First-principles data

Experimentally, ZrSe3 (P21/m) has a highest zone-centre phonon of 302 cm⁻¹ (ZrSe3 type, Ag mode, Se-Se pair stretch, Raman). According to GFN1-xTB (tight binding), ZrSe3 (P21/m) (remark: without LO-TO splitting) has a highest zone-center phonon frequency of 246 cm⁻¹. According to r2SCAN+rVV10, BaSrMgAs2 (Cmc21) (remark: without LO-TO splitting) has a highest zone-center phonon frequency of 274 cm⁻¹. Experiment gives unstrained AlSb (F-43m) a highest zone-centre phonon of 319 cm⁻¹ (infrared reststrahlen reflectivity). At the PBEsol+D3(BJ) level, AlSb (F-43m) (+1% uniaxial strain along [110]) (remark: without LO-TO splitting) shows a highest zone-center phonon frequency of 329 cm⁻¹. According to PBEsol, trigonal CdHgSTe (P3m1, no. 156) (+1.5% biaxial strain parallel to (11-20)) (remark: without LO-TO splitting) has a highest zone-center phonon frequency of 235 cm⁻¹. At the r2SCAN+U level, Ni3PtO2(BO3)2 (C2/m) (remark: without LO-TO splitting) shows a highest zone-center phonon frequency of 1396 cm⁻¹. According to r2SCAN, monoclinic LaEr$_3$S$_6$ (P2$_1$/m, no. 11) (remark: without LO-TO splitting) has a highest zone-center phonon frequency of 344 cm⁻¹. In the lab, BaSi2 (orthorhombic, Pnma) shows a highest zone-centre phonon of 486 cm⁻¹ (film, Raman microscopy). According to HSE06, BaSi2 (P4332) (+1% biaxial strain in the (111) plane) (remark: without LO-TO splitting) has a highest zone-center phonon frequency of 361 cm⁻¹. According to HSE06+D3(BJ), monoclinic C$_4$H$_6$O (C2/c, no. 15) (remark: without LO-TO splitting) has a highest zone-center phonon frequency of 3167 cm⁻¹. According to r2SCAN+rVV10, monoclinic Mn$_2$CrSe$_6$ (C2/m, no. 12) (remark: without LO-TO splitting) has a highest zone-center phonon frequency of 290 cm⁻¹. According to r2SCAN, cubic ordered Sc$_{0.75}$In$_{0.25}$N (Pm-3m, no. 221) (under 6 GPa pressure) (remark: without LO-TO splitting) has a highest zone-center phonon frequency of 565 cm⁻¹. At the r2SCAN level, triclinic yttrium orthoborate (YBO$_3$) (P-1, no. 2) (remark: without LO-TO splitting) shows a highest zone-center phonon frequency of 1366 cm⁻¹. At the EAM (force field) level, orthorhombic Co$_2$PtCu$_4$ (Imm2, no. 44) (remark: without LO-TO splitting) shows a highest zone-center phonon frequency of 281 cm⁻¹. At the r2SCAN level, orthorhombic MgPbGeO$_4$ (Pmc2$_1$, no. 26) (remark: without LO-TO splitting) shows a highest zone-center phonon frequency of 547 cm⁻¹. At the r2SCAN level, tetragonal Mg$_4$LaAg (P4/mmm, no. 123) (in the unit cell of Mg$_4$ScAg) (remark: without LO-TO splitting) shows a highest zone-center phonon frequency of 287 cm⁻¹. At the r2SCAN level, GdTaO4 (P2/c) (-1% biaxial strain in the (001) plane) (remark: without LO-TO splitting) shows a highest zone-center phonon frequency of 816 cm⁻¹. At the r2SCAN+D3(BJ) level, tetragonal Ba$_2$Ag$_2$ZnO$_2$S$_2$ (I4/mmm, no. 139) (remark: without LO-TO splitting) shows a highest zone-center phonon frequency of 418 cm⁻¹. At the PBEsol level, rhombohedral lanthanum gallium oxide (+3.6% biaxial strain parallel to (0001)) (remark: without LO-TO splitting) shows a highest zone-center phonon frequency of 627 cm⁻¹. At the HSE06 level, tetragonal BaPt$_2$Zn$_2$ (I4/mmm, no. 139) (under 3 GPa pressure) (remark: without LO-TO splitting) shows a highest zone-center phonon frequency of 176 cm⁻¹. At the r2SCAN level, rhombohedral In$_3$BAsSb$_3$ (R3m, no. 160) (remark: without LO-TO splitting) shows a highest zone-center phonon frequency of 528 cm⁻¹. At the r2SCAN+rVV10 level, anti-PbCl2-type dirubidium telluride (remark: without LO-TO splitting) shows a highest zone-center phonon frequency of 108 cm⁻¹. According to r2SCAN, tetragonal Ag$_2$CuSbSe$_4$ (I-42m, no. 121) (remark: without LO-TO splitting) has a highest zone-center phonon frequency of 215 cm⁻¹. According to PBEsol, K2SrSnTe4 (I-42m) (-0.75% uniaxial strain along [100]) (remark: without LO-TO splitting) has a highest zone-center phonon frequency of 175 cm⁻¹. According to r2SCAN, tetragonal BeHg$_2$Zn$_2$Se$_5$ (I-4m2, no. 119) ([100] axis strained uniaxially by +1.2%) (remark: without LO-TO splitting) has a highest zone-center phonon frequency of 467 cm⁻¹. At the r2SCAN level, cubic ordered Cd$_{0.25}$Zn$_{0.75}$S (P-43m, no. 215) (remark: without LO-TO splitting) shows a highest zone-center phonon frequency of 324 cm⁻¹.